Within HSEsol, LaSi in Pnma (on the lattice of ZrSi) is found to have a theoretical band gap of 0.0 eV.
As measured, Sb2Se3 (orthorhombic, (Sb2Se3)n ribbons along c, Pnma) has a band gap of 1.29 eV (single crystal, 300 K, optical absorption). Sb₂Se₃ in P2₁/c was studied in HSE06, where its theoretical band gap equals 1.5 eV.
Mn₂LiNa₃O₆ in C2/m was studied in HSE06, where its theoretical band gap equals 3.7 eV.
As measured, In2HgS4 (Fd-3m) has a band gap of 1.67 eV (10 K, optical transmission). In₂HgS₄ in R3m was studied in r2SCAN+rVV10, where its theoretical band gap equals 0.2 eV.
AgIrCaBaN in Imma (-0.5% biaxial strain in the (001) plane) was studied in HISS+SOC, where its theoretical band gap equals 0.0 eV.
SrNaAs in F-43m was studied in HSE06, where its theoretical band gap equals 2.0 eV.
C₄H₁₂AuN₂O₆ in C2/c (on the lattice of C4H12CuN2O6) was studied in HSEsol, where its theoretical band gap equals 0.0 eV.
RbCdIrBr5Cl in P1 was studied in HSE06, where its theoretical band gap equals 3.4 eV.
Measurements on ZrSeS (P-3m1) find a band gap of 1.46 eV (single crystal, n-type, approximate). Within PBE0, ZrSeS in P3m1 is found to have a theoretical band gap of 2.1 eV.
Within r2SCAN, the (001) surface plane of Pb₅S₄Te in Immm (10.6 Å film) is found to have a theoretical band gap of 0.0 eV.
Within HSE06, (NH₄)₂Zn₅(HPO₃)₆·4H₂O in P-1 is found to have a theoretical band gap of 7.2 eV.
Within r2SCAN, Mg2RhZn6 in P-3m1 is found to have a theoretical band gap of 0.0 eV.
Sc2ZnAl3 in Pmm2 was studied in HSE12s, where its theoretical band gap equals 0.0 eV.
Ba₂SBr₂ in R-3m (on the lattice of Pb2SBr2) was studied in evGW0@r2SCAN, where its theoretical band gap equals 4.8 eV.
AlMgBF₈ in Cm was studied in PBEsol+D3(BJ), where its theoretical band gap equals 7.3 eV.
Within HSE06, NaBaAs in P-62m is found to have a theoretical band gap of 1.4 eV.
In the lab, Si0.5Ge0.5 (alloy, amorphous) shows an optical gap of 1.45 eV (film, hydrogenated a-Si,Ge:H, about 50 at.% Ge, glow discharge, Tauc plot). Within M05-2X, SiGe in P3m1 (+4.5% biaxial strain in the (0001) plane, other dimensions held) is found to have a theoretical band gap of 2.1 eV.
Within HSE06, Mg₃Ca₂H₁₀ in C2/m is found to have a theoretical band gap of 3.5 eV.
Within PBEsol+D3(BJ), Rb₃CsI₈ in Cm is found to have a theoretical band gap of 1.2 eV.
When GeTe (amorphous) is measured, the optical gap is 0.5 eV (300 K, photon energy where absorption coefficient is 100 cm-1, optical absorption). Within r2SCAN+rVV10, GeTe in P3m1 is found to have a theoretical band gap of 0.0 eV.
Si₃Ge₂Sn in P3m1 (-1.6% uniaxial strain along [0001]) was studied in r2SCAN, where its theoretical band gap equals 0.2 eV.
Al2SnS4 in Cccm was studied in HSE06, where its theoretical band gap equals 2.6 eV.
Within r2SCAN, AuNi₃N in Pm-3m is found to have a theoretical band gap of 0.0 eV.
Zn₃MgLa₆ in P2₁/m was studied in r2SCAN, where its theoretical band gap equals 0.0 eV.
orthorhombic PbCaO₃ was studied in HSE06, where its theoretical band gap equals 1.8 eV.
SnMnCa in P4/nmm was studied in M06-SX, where its theoretical band gap equals 0.5 eV.
Within HSE06, In₂CdF₄ in I4/mmm is found to have a theoretical band gap of 1.2 eV.
When Sr3SiO (Pnma) is measured, the band gap is 0.84 eV (powder, diffuse reflectance). orthorhombic inverse perovskite Sr₃SiO was studied in HSE06, where its theoretical band gap equals 0.7 eV.
Ru₂Hf₂SiGe in P-6m2 (2 + 2 superlattice) was studied in MS-B86bl, where its theoretical band gap equals 0.0 eV.
Within r2SCAN, RuTi₂Si₂ in P4/mbm is found to have a theoretical band gap of 0.0 eV.
Within HSE06, Ba5SrTi4O14 in Amm2 (at 1.5 GPa) is found to have a theoretical band gap of 3.4 eV.
Zn₄Yb₈Ba₅O₂₁ in I4/m was studied in HSE06, where its theoretical band gap equals 4.2 eV.